Simulation summary

According to DFT-HSE06, Cs2AuBi (space group Cmcm) has a calculated band gap of 1.3 eV.

According to HSE06+D3, AlInS$_{3}$ (space group Cc, monoclinic) has a calculated band gap of 3.4 eV.

At the GW (G0W0 from PBE) level, rock-salt CdS (space group Fm-3m) shows a calculated band gap of 0.9 eV. When CdS (P63mc) is measured, the band gap is 2.42 eV.

At the DFT-HSE06 level, Cl$_{10}$PtSc$_{6}$ (space group P$\bar{1}$, triclinic) shows a calculated band gap of 1.2 eV.

According to DFT-r2SCAN, CsMnF4 (space group P4/n) has a calculated band gap of 1.5 eV.

At the QSGW level, BeBrH$_{2}$N (space group C222$_{1}$, orthorhombic) shows a calculated band gap of 8.8 eV.

According to GW (G0W0 from PBE), γ-CuI (space group F$\bar{4}$3m, cubic) has a calculated band gap of 1.8 eV. When CuI (F-43m) is measured, the band gap is 2.95 eV (298 K).

According to DFT-PBE, Ni$_{3}$PdSi$_{4}$ (space group Pm, monoclinic) (+2.4% axial strain in the [001] direction) has a calculated band gap of 0.0 eV.

According to revPBE, LiZn$_{2}$ (space group P6/mmm, hexagonal) has a calculated band gap of 0.0 eV.

At the r2SCAN+rVV10 level, BiMn$_{3}$Rh$_{4}$ (space group Im$\bar{3}$m, cubic) shows a calculated band gap of 0.0 eV.

According to DFT-HSE06, O$_{6}$Rb$_{2}$SbTa (space group Fm$\bar{3}$m, cubic) has a calculated band gap of 3.9 eV.

According to DFT-r2SCAN, S$_{6}$Se$_{4}$W$_{5}$ (space group Cm, monoclinic) has a calculated band gap of 1.0 eV.

According to DFT-r2SCAN, lithium azide (LiN$_{3}$) (space group C2/m, monoclinic) has a calculated band gap of 4.1 eV.

According to RPBE, Hf2SnSiO8 (space group Imm2) has a calculated band gap of 2.7 eV.

At the DFT-HSE06 level, HfMoO$_{7}$Te (space group R3, rhombohedral) shows a calculated band gap of 5.5 eV.

At the GW (G0W0 from PBE) level, chlorargyrite (AgCl) shows a calculated band gap of 2.2 eV. Experiment gives it a band gap of 3.33 eV (approximate).